Computed values

4H-Ag (P63/mmc), -1% uniaxial strain along [11-20] by PBEsol+SOC => electronic density of states near the Fermi level (within about 0.2 eV) 0.278 states/eV per atom, Fermi-surface average of vF 13.50 10⁵ m/s
Sc2TiO (P63/mmc), +2% (0001) biaxial strain, out-of-plane dimension fixed by DFT (r2SCAN) => electronic density of states near the Fermi level (within about 0.2 eV) 0.823 states/eV per atom, strain energy per atom 10.69 meV/atom, mean in-plane normal stress in the tension-positive convention 5.346 GPa
WRh (Pmma) by SCAN+rVV10 => electronic density of states near the Fermi level (within about 0.2 eV) 0.715 states/eV per atom, Fermi-surface average of vF 5.141 10⁵ m/s
Au2Ag3 (Fdd2), (100) surface, 9.7 Å film by HSEsol (remark: doubtful) => electronic density of states near the Fermi level (within about 0.2 eV) 0.220 states/eV per atom
Hf4Mn (Ibam) by DFT (r2SCAN) => electronic density of states near the Fermi level (within about 0.2 eV) 1.002 states/eV per atom, spin polarization around the Fermi energy -4.43 %, highest spin moment of any atom 1.809 Bohr magnetons
CaMg2La (Fm-3m) by DFT (PBEsol) => electronic density of states near the Fermi level (within about 0.2 eV) 0.994 states/eV per atom, Fermi-surface average of vF 3.300 10⁵ m/s, direction-averaged Drude plasma frequency 3.596 eV, product of resistivity and electron mean free path, averaged over directions 14.12 10⁻¹⁶ Ω m²
Mo2TiSi3 (Amm2), -0.75% uniaxial strain along [010] by r2SCAN+SOC => electronic density of states near the Fermi level (within about 0.2 eV) 0.136 states/eV per atom
Hf3VAl2C2 (P3m1), (11-20) facet, t_film = 6.3 Å by SG4 => electronic density of states near the Fermi level (within about 0.2 eV) 0.662 states/eV per atom
A15 Nb3Si (Pm-3n), -2.25% (001) biaxial strain, out-of-plane dimension fixed by DFT (LDA) => electronic density of states near the Fermi level (within about 0.2 eV) 1.218 states/eV per atom
La2AgSn (Fm-3m) by DFT (r2SCAN) => electronic density of states near the Fermi level (within about 0.2 eV) 0.995 states/eV per atom, Fermi-surface average of vF 2.177 10⁵ m/s, direction-averaged Drude plasma frequency 2.684 eV, product of resistivity and electron mean free path, averaged over directions 22.32 10⁻¹⁶ Ω m²
SnGe (Pmna) by HSEsol (remark: doubtful: the k-mesh, or the interpolation on it, may be too coarse) => electronic density of states near the Fermi level (within about 0.2 eV) 0.033 states/eV per atom
Ta3VCo2 (Fmm2) by optPBE-vdW => electronic density of states near the Fermi level (within about 0.2 eV) 0.956 states/eV per atom
La2PdNiCu (P21/m) by DFT (r2SCAN) => electronic density of states near the Fermi level (within about 0.2 eV) 0.673 states/eV per atom
Cu8As (I4/mmm) by DFT (PBEsol) => electronic density of states near the Fermi level (within about 0.2 eV) 0.321 states/eV per atom
KMnSe2 (I-4m2) by DFT (PBEsol) => electronic density of states near the Fermi level (within about 0.2 eV) 0.400 states/eV per atom, Fermi-surface average of vF 3.489 10⁵ m/s, spin polarization around the Fermi energy 99.96 %, highest spin moment of any atom 3.648 Bohr magnetons
L12 CrPt3 (Pm-3m) by AM05 => electronic density of states near the Fermi level (within about 0.2 eV) 1.196 states/eV per atom, spin polarization around the Fermi energy 58.96 %, highest spin moment of any atom 2.650 Bohr magnetons [expt.: ordered moment = 2.88 μB (for Cr, polarized neutron diffraction)]
SrPtAs (I41md), (100) surface, 12.8 Å film by hybrid DFT (HSE06) (remark: doubtful) => electronic density of states near the Fermi level (within about 0.2 eV) 0.326 states/eV per atom
MgPd6Ga (P4/mmm) by hybrid DFT (HSE06) (remark: doubtful: the k-mesh, or the interpolation on it, may be too coarse) => electronic density of states near the Fermi level (within about 0.2 eV) 0.623 states/eV per atom, Voigt–Reuss–Hill shear modulus 37.88 GPa, modulus of elasticity (Hill average) 104.7 GPa, C11 171.7 GPa, C12 129.9 GPa, C13 140.8 GPa
SnSi8C (R3m) by SCAN+rVV10 (remark: doubtful) => electronic density of states near the Fermi level (within about 0.2 eV) 0.108 states/eV per atom
RhPtNiAl3 (P3m1), -1.5% biaxial strain parallel to (0001) by DFT (PBEsol) => electronic density of states near the Fermi level (within about 0.2 eV) 0.510 states/eV per atom, direction-averaged Drude plasma frequency 6.208 eV, intraband plasma frequency ωp (E ∥ ab) 6.163 eV, Drude ħω_p (c-axis component) 6.296 eV, product of resistivity and electron mean free path, averaged over directions 8.762 10⁻¹⁶ Ω m², basal-plane ρλ 8.962 10⁻¹⁶ Ω m²
Ta2CrIr (P4/mmm) by optB88-vdW => electronic density of states near the Fermi level (within about 0.2 eV) 0.703 states/eV per atom, Fermi-surface average of vF 3.826 10⁵ m/s
BaAg2AlSe4 (I222) by DFT (PBEsol) => electronic density of states near the Fermi level (within about 0.2 eV) 0.342 states/eV per atom, Voigt–Reuss–Hill shear modulus 18.07 GPa, modulus of elasticity (Hill average) 48.19 GPa, ν_VRH 0.334, longitudinal sound velocity vl (polycrystalline) 3.527 km s⁻¹, polycrystalline transverse sound velocity 1.763 km s⁻¹
V7Co (Pm-3), cell parameters taken from Ta7Co by DFT (PBEsol) => electronic density of states near the Fermi level (within about 0.2 eV) 1.734 states/eV per atom
Y2Rh3Ge (R-3m) by optB88-vdW => electronic density of states near the Fermi level (within about 0.2 eV) 0.558 states/eV per atom
Sc2NiAl4Ge2 (I4/mmm) by DFT (PBEsol) => electronic density of states near the Fermi level (within about 0.2 eV) 0.344 states/eV per atom
TaV2C2 (R-3m), +0.8% biaxial strain parallel to (11-20) by DFT (r2SCAN) => electronic density of states near the Fermi level (within about 0.2 eV) 0.512 states/eV per atom, strain energy per atom 2.356 meV/atom, mean in-plane normal stress in the tension-positive convention 4.269 GPa
Zr3InC (C2/m), (110) facet, t_film = 8.4 Å by DFT (LDA) => electronic density of states near the Fermi level (within about 0.2 eV) 0.869 states/eV per atom
rock-salt ScS (Fm-3m), -2.25% uniaxial strain along [001] by optB86b-vdW => electronic density of states near the Fermi level (within about 0.2 eV) 0.515 states/eV per atom, Fermi-surface average of vF 7.348 10⁵ m/s, strain energy per atom 8.339 meV/atom, uniaxial stress (+ tensile, − compressive) -6.821 GPa
InGa2Zn (R-3m) by DFT (r2SCAN) => electronic density of states near the Fermi level (within about 0.2 eV) 0.342 states/eV per atom, Fermi-surface average of vF 13.89 10⁵ m/s, direction-averaged Drude plasma frequency 10.17 eV, intraband plasma frequency ωp (E ∥ ab) 10.75 eV, Drude ħω_p (c-axis component) 8.893 eV, product of resistivity and electron mean free path, averaged over directions 7.498 10⁻¹⁶ Ω m²
PtRh3Al4 (Im-3m), on the lattice of PtNi3Al4 by hybrid DFT (HSE06) => electronic density of states near the Fermi level (within about 0.2 eV) 0.355 states/eV per atom, C11 226.7 GPa, C12 314.6 GPa, C44 143.0 GPa
CuBiOTe (P4/nmm), uniaxial ε_[100] = +1.5%, ε⊥ = 0 by rev-vdW-DF2 => electronic density of states near the Fermi level (within about 0.2 eV) 0.119 states/eV per atom
Li2MgCd (Fm-3m) by DFT (PBEsol) => electronic density of states near the Fermi level (within about 0.2 eV) 0.352 states/eV per atom, Fermi-surface average of vF 9.774 10⁵ m/s, direction-averaged Drude plasma frequency 7.190 eV, product of resistivity and electron mean free path, averaged over directions 9.794 10⁻¹⁶ Ω m²